Calculated properties

Compound & Symmetry & Method & Result & measured \\
\hline
CuAl2-type iron digermanide & - & PBEsol & resistivity at 300 K (a) 38 μΩ cm; resistivity at 300 K (c) 75 μΩ cm & resistivity 72 μΩ cm (single crystal, in the basal plane, 295 K, AC resistance bridge), resistivity 167 μΩ cm (single crystal, along c, 295 K, AC resistance bridge) \\
Sr₃Mg₃In₈ & Immm & r2SCAN & resistivity at 300 K (a) 31 μΩ cm; resistivity at 300 K (b) 52 μΩ cm; resistivity at 300 K (c) 26 μΩ cm & - \\
indium triphosphide & R-3m & r2SCAN & resistivity at 300 K (a) 82 μΩ cm; resistivity at 300 K (c) 70 μΩ cm & - \\
Nb5Cu4Si4 & I4/m & r2SCAN & resistivity at 300 K (a) 41 μΩ cm; resistivity at 300 K (c) 28 μΩ cm & - \\